We ran PBE on hexagonal LaAlSi (P-6m2) (remark: doubtful) and found that its average DOS within approximately ±0.2 eV of the Fermi level is 0.255 states/eV per atom.

We ran r2SCAN on monoclinic InAlS2 (C2/m) and found that its formation enthalpy is -0.91 eV per atom.

When tetragonal YbNiBC (P4/nmm) is calculated with r2SCAN, the magnetic moment is 0.00 μB per atom.

When B1 lanthanum monosulfide ((001) biaxial strain, ε = -0.8%) is calculated with PBEsol, the average DOS within approximately ±0.2 eV of the Fermi level is 0.548 states/eV per atom, the average electron speed at the Fermi level is 7.161 10⁵ m/s, the polarization-averaged intraband plasma energy is 5.922 eV, the ħω_p,ab is 5.954 eV, the intraband plasma energy for polarisation parallel to the c axis is 5.858 eV and the product of resistivity and electron mean free path, averaged over directions is 10.82 10⁻¹⁶ Ω m².

When a (010) slab of orthorhombic Sr2CuNiN2 (Pmmm) (spin polarisation off) is calculated with r2SCAN, the workfunction is 2.26 eV.

When cubic LiRuAl2 (Fm-3m) is calculated with a learned potential, harmonic, on a structure that the potential relaxed and DFT didn't, the lowest Γ-point optical phonon frequency from a machine-learned potential (negative if imaginary) is 225 1/cm, the ML-potential frequency of the top Gamma-point phonon excluding the LO shift is 456 1/cm, the lowest phonon frequency at cell-doubling wavevectors from a machine-learning potential (negative if imaginary) is 84 1/cm, the most negative phonon frequency (MLIP, 0 if no imaginary modes) is 0 1/cm, the phonon ω_max (MLIP) is 478 1/cm and the first moment of the normalised phonon DOS from a machine-learned potential is 269 1/cm.

We ran r2SCAN+rVV10 on tetragonal ZrMnSbN (P4/nmm) and found that its theoretical density is 6.48 g/cm³, its ΔE vs. competing phases is 231 meV per atom, its cohesive energy is 5.16 eV per atom and its density of states at the Fermi level is 0.22 per eV per atom.

When Ir3RhAl4 (Im-3m) is calculated with PBE, the formation enthalpy is -0.94 eV per atom.

We ran r2SCAN on antiperovskite La3InN (Pm-3m) and found that its formation enthalpy is -1.04 eV per atom.

When Na3TlF6 (P21/c) is calculated with r2SCAN, the formation enthalpy is -2.61 eV per atom.

We ran r2SCAN on orthorhombic YRhAl2 (Cmcm) and found that its theoretical density is 5.42 g/cm³, its ΔE vs. competing phases is 13 meV per atom and its density of states at the Fermi level is 0.62 per eV per atom.

When LaRhSe (F-43m) is calculated with r2SCAN+rVV10 (remark: without LO-TO splitting), the maximum zone-center phonon frequency (no LO-TO splitting) is 161 1/cm.

When hexagonal YAuSn (P6_3mc) (spin polarisation off) is calculated with r2SCAN, the formation enthalpy is -0.91 eV per atom.

When orthorhombic Li2IrC (Immm) is calculated with r2SCAN, the formation enthalpy is -0.07 eV per atom.

We ran r2SCAN on tetragonal strontium titanate and found that its calculated band gap is 2.35 eV. Experimentally, it has a band gap of 3.22 eV (perovskite, single crystal, 8 K, photoluminescence).

We ran r2SCAN+rVV10 on hexagonal Cr2VS3 (P6_3/mcm) and found that its theoretical density is 4.41 g/cm³, its ΔE vs. competing phases is 37 meV per atom, its cohesive energy is 4.62 eV per atom and its density of states at the Fermi level is 0.42 per eV per atom.

When wurtzite aluminum nitride (under an applied pressure of 4 GPa) is calculated with PBE (remark: without LO-TO splitting), the maximum zone-center phonon frequency (no LO-TO splitting) is 724 1/cm. In experiments on AlN (F-43m), the highest zone-centre phonon is 646 cm⁻¹ (film, infrared spectroscopic ellipsometry).

When SnGeTi2O8 (Pmmm) (+1.6% uniaxial strain along [001]) is calculated with PBE, the reciprocal of the direction-averaged inverse hole effective mass is 1.706 m0.

When trigonal In2GaN3 (P-3m1) ((0001) biaxial strain, ε = +2%) is calculated with PBEsol, the lowest Γ-point phonon frequency excluding acoustic modes (imaginary reported as negative) is 75.18 1/cm.

We ran the Hubbard-I limit (on PBEsol, with multiplets scaled to measurement) on LaSmSb (I4/mmm) and found that its energy of the unoccupied 4f level above the Fermi level is 0.45 eV and its Ln valence from DFT+Hubbard-I is 3.

When orthorhombic Ba2AuGe (Imma) is calculated with PBE, the theoretical density is 6.66 g/cm³, the ΔE vs. competing phases is 17 meV per atom, the cohesive energy is 3.30 eV per atom and the density of states at the Fermi level is 0.60 per eV per atom.

We ran r2SCAN on Mn3SnC (Pm-3m) and found that its magnetic moment is 0.00 μB per atom. Experiment gives it a saturation moment per atom of 0.42 μB (perovskite, ferromagnetic, per Mn atom).

We ran r2SCAN on cubic BaGe6 (Im-3m) and found that its theoretical density is 5.36 g/cm³, its cohesive energy is 3.72 eV per atom and its density of states at the Fermi level is 0.277 per eV per atom.

We ran PBE on Cl substituting for C (site 3 of 3) in Hf6C5 (C2/m) (20% Cl) and found that its average DOS within approximately ±0.4 eV of the Fermi level is 0.316 states/eV per atom.

When As3PS6 (P1) is calculated with r2SCAN+D4, the theoretical density is 3.07 g/cm³.

When Ba2MnBi2 (Ibam) is calculated with r2SCAN+rVV10, the magnetic moment is 0.00 μB per atom.

We ran PBEsol on tetragonal MgHgS2 (P-4m2) and found that its theoretical density is 5.018 g/cm³, its average nearest-neighbor distance is 2.472 Å, its unit-cell parameter a is 4.113 Å, its c lattice constant is 5.654 Å and its mean distance between the magnesium site and the 4 closest atoms is 2.447 Å.

We ran r2SCAN on hexagonal RaBaNi2O6 (P-6m2) (remark: with a line 86% as strong at 637 cm⁻¹) and found that its dominant Raman peak position (shifts > 50 cm⁻¹) is 434 1/cm.

When clausthalite (lead selenide) is calculated with GFN1-xTB (tight binding), the volume per atom is 26.0 Å3/atom. When PbSe (Fm-3m) is measured, the volume is 28.67 Å³/atom (298 K, diffraction).

We ran r2SCAN+rVV10 on tetragonal Os2Al3 (I4/mmm) and found that its formation enthalpy is -0.53 eV per atom.

When K2NiF4-type Ba2ZrS4 is calculated with r2SCAN, the formation enthalpy is -2.23 eV per atom.

We ran PBEsol on BaMg4 (I4/mmm) and found that its lowest Γ-point phonon frequency excluding acoustic modes (imaginary reported as negative) is 82.95 1/cm, its phonon-limited in-plane resistivity ρab at 300 K is 23.12 μΩ cm, its phonon-limited electrical resistivity ρc at 300 K is 30.98 μΩ cm, its λep is 0.531 and its electron mean free path λ (300 K) is 5.619 nm.